PbLi$_3$KO$_4$ [P$\bar{1}$] by hybrid DFT (HSE06) → calculated minimum vertical gap between the valence and conduction bands 3.09 eV, calculated band gap with SOC 3.01 eV, calculated minimum direct band gap with spin-orbit coupling 3.10 eV
silicon [Cmcm] by hybrid DFT (HSE06) → calculated minimum vertical gap between the valence and conduction bands 1.87 eV, calculated band gap with SOC 1.85 eV; vs experiment: Si (diamond structure, Fd-3m): band gap 1.12 eV; Si (phase not stated): smallest direct gap 3.4 eV (4 K)
tetragonal tungsten bronze Nb$_4$ZrBa$_3$O$_{15}$ by hybrid DFT (HSE06) → calculated minimum vertical gap between the valence and conduction bands 3.71 eV, calculated band gap with SOC 3.70 eV
ordered Sn$_{0.25}$Ge$_{0.5}$Si$_{0.25}$ [I$\bar{4}$2d] by hybrid DFT (HSE06) → calculated minimum vertical gap between the valence and conduction bands 1.05 eV, theoretical density 4.92 g/cm3, energy relative to the most stable decomposition products 43 meV atom⁻¹
ScCuBa$_2$O$_4$ [P4/mmm] by hybrid DFT (HSE06) → calculated minimum vertical gap between the valence and conduction bands 3.53 eV, calculated band gap with SOC 3.40 eV
ordered Cd$_{0.5}$Zn$_{0.5}$Se$_{0.5}$S$_{0.5}$ [R3m] by hybrid DFT (HSE06) → calculated minimum vertical gap between the valence and conduction bands 1.63 eV; vs experiment: Cd0.5Zn0.5Se0.5S0.5 (wurtzite, P63mc): band gap 2.45 eV (film, 300 K, optical transmission)
Ag$_2$GeS$_3$ [Cmc2$_1$] by hybrid DFT (HSE06) → calculated minimum vertical gap between the valence and conduction bands 1.83 eV, calculated band gap with SOC 1.63 eV; vs experiment: smallest direct gap 2.13 eV (powder, UV-vis diffuse reflectance), optical gap 2.04 eV (extrapolated as for an indirect gap, at an unstated temperature, by diffuse reflectance, on a polycrystalline sample)
FeCl$_2$F$_2$ [Cmmm] by r²SCAN+U+rVV10 → calculated minimum vertical gap between the valence and conduction bands 0.78 eV
Ru3(CO)6Cl6·8H2O [P-1] by r²SCAN+rVV10 → calculated minimum vertical gap between the valence and conduction bands 0.96 eV
ordered In$_{0.25}$Al$_{0.75}$N [Cm] by GW (G0W0@r²SCAN) → calculated minimum vertical gap between the valence and conduction bands 3.94 eV, quasiparticle weight at the valence band maximum 0.79, quasiparticle renormalization factor Z at the CBM 0.82, calculated band gap with SOC 3.94 eV, calculated minimum direct band gap with spin-orbit coupling 3.94 eV
Pu$_3$U$_2$O$_{10}$ [C2/m] by hybrid DFT (HSE06) → calculated minimum vertical gap between the valence and conduction bands 0.91 eV
FeBrO$_2$ [P2/c] by r²SCAN+U → calculated minimum vertical gap between the valence and conduction bands 0.52 eV
KTl2TbBr6 [R3] by hybrid DFT (HSE06) (remark: 4f levels left out) → calculated minimum vertical gap between the valence and conduction bands 4.94 eV
B$_2$CS [I$\bar{4}$2d] by hybrid DFT (HSE06) → calculated minimum vertical gap between the valence and conduction bands 2.22 eV, calculated band gap with SOC 2.21 eV
C$_4$H$_{12}$ORe [C2/c] by hybrid DFT (HSE06) → calculated minimum vertical gap between the valence and conduction bands 3.39 eV
AgNa$_3$O$_2$ [Ibam] by hybrid DFT (HSE06) → calculated minimum vertical gap between the valence and conduction bands 2.48 eV, calculated band gap with SOC 2.27 eV
Bi5Ga3Cl12 [R-3c] by hybrid DFT (HSE06) → calculated minimum vertical gap between the valence and conduction bands 2.46 eV, calculated band gap with SOC 1.99 eV, calculated minimum direct band gap with spin-orbit coupling 1.99 eV
magnesium gallate [Cm] by hybrid DFT (HSE06) → calculated minimum vertical gap between the valence and conduction bands 4.46 eV, calculated band gap with SOC 4.46 eV
La$_2$OSe$_2$ [Cmc2$_1$] by r²SCAN+rVV10 → calculated minimum vertical gap between the valence and conduction bands 2.49 eV
PbCaSr$_2$S$_4$ [P2/m] by hybrid DFT (HSE06) → calculated minimum vertical gap between the valence and conduction bands 3.25 eV, calculated band gap with SOC 2.81 eV, calculated minimum direct band gap with spin-orbit coupling 2.89 eV
calcium pyroniobate [C2/m] by hybrid DFT (HSE06) → calculated minimum vertical gap between the valence and conduction bands 5.80 eV, calculated band gap with SOC 5.70 eV; vs experiment: Ca2Nb2O7 (phase not stated): band gap 4.3 eV (powder)
aluminum antimonate [Cmm2] by DFT (r2SCAN) → calculated minimum vertical gap between the valence and conduction bands 0.25 eV
C14H6K2O18Tb2 [P-1] by hybrid DFT (HSE06) (remark: 4f levels left out) → calculated minimum vertical gap between the valence and conduction bands 4.53 eV
HoTmO$_4$H$_2$ [Pm] by hybrid DFT (HSE06) (remark: 4f levels left out) → calculated minimum vertical gap between the valence and conduction bands 5.78 eV
Na2CoHfF8 [Cmmm, no. 65] by hybrid DFT (HSE06) → calculated minimum vertical gap between the valence and conduction bands 5.05 eV, calculated band gap with SOC 5.03 eV
Na$_2$OsO$_7$ [P2$_1$] by DFT (r2SCAN) → calculated minimum vertical gap between the valence and conduction bands 1.88 eV, calculated band gap with SOC 1.78 eV
MnTl$_2$SiS$_4$ [C2/c] by hybrid DFT (HSE06) → calculated minimum vertical gap between the valence and conduction bands 2.96 eV, calculated band gap with SOC 2.65 eV
niobium dioxide [I4$_1$/a] by hybrid DFT (HSE06) → calculated minimum vertical gap between the valence and conduction bands 1.57 eV, calculated band gap with SOC 1.27 eV; vs experiment: NbO2 (distorted rutile (low-temperature tetragonal), I41/a): band gap 0.57 eV (film, 20 nm, FTIR reflectance and transmittance)
Ba6ZrO8 [Fm-3m] by GW (G0W0@r²SCAN) → calculated minimum vertical gap between the valence and conduction bands 4.41 eV, quasiparticle weight at the valence band maximum 0.76, quasiparticle renormalization factor Z at the CBM 0.84, calculated band gap with SOC 4.34 eV, calculated minimum direct band gap with spin-orbit coupling 4.34 eV
MnNH·NH3 [P21/c] by r²SCAN+U+rVV10 → calculated minimum vertical gap between the valence and conduction bands 1.98 eV
MgSrTe$_2$ [Pnma] by r²SCAN+rVV10 → calculated minimum vertical gap between the valence and conduction bands 1.72 eV
ordered K$_{0.5}$Na$_{0.5}$S [P$\bar{6}$2m] by hybrid DFT (HSE06) → calculated minimum vertical gap between the valence and conduction bands 2.67 eV, calculated band gap with SOC 2.22 eV